{"formula": "zinc-blende BP", "sg": "F-43m", "xc": "DFT (r2SCAN)", "isotropic shear modulus [GPa]": 174, "isotropic Young's modulus [GPa]": 388, "isotropic Poisson's ratio": 0.118, "elastic constant C11 [GPa]": 361, "elastic constant C12 [GPa]": 73.5, "elastic constant C13 [GPa]": 73.5, "observed": "shear modulus 136 GPa, Young's modulus 324 GPa, Poisson's ratio 0.15 (polycrystal, derived from nanoindentation modulus and X-ray bulk modulus), C11 315 GPa (cubic, single crystal, 298 K), C12 100 GPa (zincblende, 298 K, Brillouin scattering)"}